DFT results

BaAu<sub>4</sub>As<sub>2</sub> [C2/m] by r2SCAN+rVV10 -> volume 23.9 Å³/atom
Ru<sub>2</sub>AlB<sub>2</sub> [Cmmm] by MACE-MPA-0 (machine-learned potential) (remark: doubtful: it relaxed to a cell whose proportions differ from the given one's by over 8%) -> volume 10.3 Å³/atom
Ba2Pd3 [Immm] by DFT-HSE06 -> volume 25.6 Å³/atom
La<sub>2</sub>FeZn<sub>2</sub>Ge<sub>4</sub> [I4/mmm] by DFT-r2SCAN -> volume 19.9 Å³/atom
CoGa [P2<sub>1</sub>] by DFT-r2SCAN -> volume 12.3 Å³/atom [measured: CoGa (Pm-3m): volume = 11.98 Å³/atom (diffraction)]
Sc<sub>10</sub>RuPd<sub>3</sub> [P6<sub>3</sub>/mmc] by DFT-r2SCAN -> volume 20.6 Å³/atom
fluorite-type HgF<sub>2</sub> by r2SCAN-L -> volume 14.5 Å³/atom [measured: volume = 14.17 Å³/atom (diffraction)]
2H-SiC [P63mc], -1.6% uniaxial strain along [1-100] by DFT-r2SCAN -> volume 10.2 Å³/atom [measured: unstrained SiC (P63mc): volume = 10.34 Å³/atom (diffraction)]
WZ InP by OFR2 -> volume 25.4 Å³/atom [measured: InP (F-43m): volume = 25.41 Å³/atom (diffraction)]
hexagonal perovskite Ba<sub>3</sub>MgSb<sub>2</sub>O<sub>9</sub> by DFT-r2SCAN -> volume 14.3 Å³/atom [measured: volume = 14.21 Å³/atom (diffraction)]
Zr3Zn4Se [I4/mcm] by DFT-r2SCAN -> volume 17.6 Å³/atom
PtCu<sub>6</sub>Zn<sub>2</sub> [C2/m] by DFT-r2SCAN -> volume 12.3 Å³/atom
PtAuAl<sub>2</sub> [Fm-3m] by TM -> volume 15.0 Å³/atom
ZrHfS3Te [P3m1], +0.5% biaxial strain in the (0001) plane by DFT (LDA) -> volume 23.3 Å³/atom
Y<sub>6</sub>Au<sub>2</sub>N [P2<sub>1</sub>/c] by DFT-r2SCAN -> volume 24.7 Å³/atom
CaPdPb [Pnma] by DFT-r2SCAN -> volume 23.8 Å³/atom [measured: CaPdPb (P-62m): volume = 23.00 Å³/atom (diffraction)]
AgAuSe<sub>2</sub> [P4<sub>2</sub>/mmc] by DFT-r2SCAN -> volume 25.3 Å³/atom
CaH<sub>2</sub>F<sub>4</sub> [Fddd] by DFT-HSE06 -> volume 10.8 Å³/atom
CuCr<sub>4</sub>SnSe<sub>8</sub> [F-43m] by DFT-r2SCAN -> volume 21.9 Å³/atom
PdSeS [C2/m] by DFT-r2SCAN -> volume 20.6 Å³/atom
CaScAs [P4/nmm] by DFT-PBEsol -> volume 22.7 Å³/atom
TaGeAs [I4mm] by optB88-vdW -> volume 17.1 Å³/atom
Y<sub>2</sub>ZnIn [Amm2] by DFT-r2SCAN -> volume 25.7 Å³/atom
C<sub>18</sub>H<sub>20</sub>O<sub>2</sub> [P-1] by r2SCAN+rVV10 -> volume 8.4 Å³/atom